SG4 predicts that ordered PtS0.5Se0.5 [#115] (-1% strain applied along the [110] axis) (remark: without LO-TO splitting) has an ω_max(Γ) of 434 cm^-1.

GGA-PBEsol predicts that rock-salt CsCl [Fm-3m] (remark: without LO-TO splitting) has an ω_max(Γ) of 98 cm^-1. Measurements on CsCl (Pm-3m) find a highest zone-centre phonon of 101 cm⁻¹ (film, far-infrared transmission).

r²SCAN gives C3 Si2 W1 [#44] (+0.75% strain applied along the [001] axis) (remark: without LO-TO splitting) an ω_max(Γ) of 777 cm^-1.

SOGGA gives Ba1 Bi1 K1 [#216] (remark: without LO-TO splitting) an ω_max(Γ) of 111 cm^-1.

r²SCAN+rVV10 gives As4 Cd1 In2 Si1 [#121] (remark: without LO-TO splitting) an ω_max(Γ) of 377 cm^-1.

rVV10 gives Br3 Sb1 [#2] (at 3 GPa) (remark: without LO-TO splitting) an ω_max(Γ) of 195 cm^-1.

GGA-PBEsol gives C1 Hf2 N3 Zr2 [#156] (remark: without LO-TO splitting) an ω_max(Γ) of 690 cm^-1.

MACE-MPA-0 (machine-learned potential) predicts that Hf2ZrTaO8 [Pmm2] (remark: without LO-TO splitting) has an ω_max(Γ) of 925 cm^-1.

PET-OMAD-S (machine-learned potential) predicts that C1 In1 Ti1 W1 [#187] (remark: without LO-TO splitting) has an ω_max(Γ) of 692 cm^-1.

GGA-PBEsol gives CdV2O6 [Amm2] (remark: without LO-TO splitting) an ω_max(Γ) of 1054 cm^-1.

HSEsol gives galena (PbS) (remark: without LO-TO splitting) an ω_max(Γ) of 59 cm^-1. As measured, it has a highest zone-centre phonon of 65 cm⁻¹ (at 300 K).

r²SCAN gives wolframite-type ScNbO4 [#13] (remark: without LO-TO splitting) an ω_max(Γ) of 821 cm^-1.